Computed values

monoclinic Y<sub>2</sub>MgVO<sub>6</sub> (P2<sub>1</sub>/c) was studied in r2SCAN+U, where its mean atomic volume equals 11 Å3/atom.
hexagonal Ti<sub>2</sub>SnN (P6<sub>3</sub>/mmc) (-2% biaxial strain in the (0001) plane) was studied in PET-MAD-S 1.6 (machine-learned potential), where its mean atomic volume equals 14 Å3/atom.
Within r2SCAN, tetragonal LaOs<sub>4</sub>B<sub>4</sub> (P4<sub>2</sub>/n) is found to have a mean atomic volume of 13 Å3/atom.
orthorhombic AcBr<sub>2</sub>I (Cmcm) was studied in OFR2, where its mean atomic volume equals 33 Å3/atom.
hexagonal InTi<sub>4</sub>N<sub>3</sub> (P6<sub>3</sub>/mmc) was studied in r2SCAN, where its mean atomic volume equals 12 Å3/atom.
rhombohedral Lu<sub>8</sub>O<sub>8</sub>H<sub>7</sub>F (R3m) (at 20 GPa) was studied in HSE06, where its mean atomic volume equals 11 Å3/atom.
tetragonal KMnF<sub>2</sub>Cl<sub>2</sub> (P4/mmm) was studied in PET-OMat-S (machine-learned potential), where its mean atomic volume equals 21 Å3/atom.
monoclinic ordered AuIn<sub>0.5</sub>Al<sub>0.5</sub>SSe (C2) (-3% biaxial strain in the (010) plane) was studied in SevenNet-l3i5 (machine-learned potential), where its mean atomic volume equals 25 Å3/atom.
triclinic CoRh<sub>3</sub>Sb<sub>4</sub>P<sub>4</sub> (P1) was studied in PBEsol, where its mean atomic volume equals 18 Å3/atom.
B2 NiTi was studied in HSE06, where its mean atomic volume equals 13 Å3/atom. Experiment gives NiTi (P21/m) a volume of 13.73 Å³/atom (diffraction).
Within r2SCAN+rVV10, monoclinic K<sub>2</sub>NpGeS<sub>4</sub> (P2/m) is found to have a mean atomic volume of 25 Å3/atom.
trigonal MnCo<sub>3</sub>Al<sub>2</sub> (P-3m1) was studied in r2SCAN, where its mean atomic volume equals 11 Å3/atom.
Within r2SCAN+rVV10, orthorhombic MnB<sub>2</sub> (Cmmm) (remark: not the ground state) is found to have a mean atomic volume of 8 Å3/atom. In experiments on MnB2 (P6/mmm), the volume is 7.92 Å³/atom (diffraction).
monoclinic Tl<sub>3</sub>P<sub>11</sub> (Cm) was studied in r2SCAN+rVV10, where its mean atomic volume equals 24 Å3/atom.
Within r2SCAN+rVV10, Mo3Zn (Pm-3n) is found to have a mean atomic volume of 15 Å3/atom.
Within PET-OMat-S (machine-learned potential), monoclinic Sc<sub>3</sub>TlIn<sub>2</sub>Te<sub>6</sub> (C2/m) is found to have a mean atomic volume of 32 Å3/atom.